Li3NpPu2Se6 [C2/m] | r2SCAN | mean atomic volume 24.6 Å3/atom
Ca3 Sc1 Te6 Y2 [C2/m, #12] | r2SCAN+rVV10 | mean atomic volume 29.5 Å3/atom
Ge4 Pb1 Se1 Te4 [I4/mmm, #139] | HISS | mean atomic volume 27.2 Å3/atom
Ca2 Pd3 Pt1 Sn4 [P-4m2, #115] | r2SCAN | mean atomic volume 22.3 Å3/atom
Ag1 Pt1 Zr1 [I4mm, #107] | HSE06 | mean atomic volume 18.0 Å3/atom
Sn2PbSi [P-6m2], -3% uniaxial strain along [0001] | r2SCAN | mean atomic volume 31.9 Å3/atom
ordered AlAs0.2Sb0.8 [R3m, #160] | PBEsol | mean atomic volume 28.0 Å3/atom
Ag1 Br4 Sb1 [C2/c, #15] | r2SCAN+rVV10 | mean atomic volume 30.2 Å3/atom
Ag8 Cu2 In1 [C2/m, #12] | r2SCAN | mean atomic volume 16.7 Å3/atom
B2 Co2 Mo1 [I4/mmm, #139] | r2SCAN | mean atomic volume 9.2 Å3/atom
thortveitite-type lutetium pyrosilicate, (100) biaxial strain, ε = -1.5% | PBEsol+D3(BJ) | mean atomic volume 12.1 Å3/atom [measured: unstrained Lu2Si2O7 (C2/m): volume = 12.51 Å³/atom (293 K, diffraction)]
Hf1 Ta2 W3 [Cmmm, #65] | r2SCAN | mean atomic volume 17.2 Å3/atom
SrCr5S8 [Cm] | r2SCAN | mean atomic volume 18.2 Å3/atom
S3 Se1 Te2 Zn6 [C2, #5] | AM05 | mean atomic volume 23.2 Å3/atom
Gd1 Rh2 Si2 [I4/mmm, #139] | AM05 | mean atomic volume 16.1 Å3/atom
Ba1 Cu1 Sn1 [P-6m2, #187] | r2SCAN | mean atomic volume 30.1 Å3/atom
Al1 Ni2 Y1 [P6_3/mmc, #194] | r2SCAN | mean atomic volume 16.5 Å3/atom
In3 Ni2 [P-3m1, #164], [0001] axis strained uniaxially by +2.4% | SG4 | mean atomic volume 17.6 Å3/atom [measured: unstrained In3 Ni2 (P-3m1): volume = 17.65 Å³/atom (diffraction)]
C6H4S4 [P21/c], at 1.5 GPa | r2SCAN+D3(BJ) | mean atomic volume 12.4 Å3/atom [measured: C6H4S4 (P21/c) at ambient pressure: volume = 13.96 Å³/atom (150 K, diffraction)]
wurtzite GaN [P63mc] | PBEsol | mean atomic volume 11.4 Å3/atom [measured: volume = 11.52 Å³/atom (diffraction)]
Cs2NiCdH6 [Fm-3m] | r2SCAN | mean atomic volume 17.4 Å3/atom
Ag2ZnBr2Cl2 [C2] | r2SCAN+rVV10 | mean atomic volume 25.9 Å3/atom
Fe3 In2 La12 [I4/mmm, #139] | r2SCAN | mean atomic volume 32.1 Å3/atom
Y2NiRh [Amm2] | r2SCAN | mean atomic volume 20.6 Å3/atom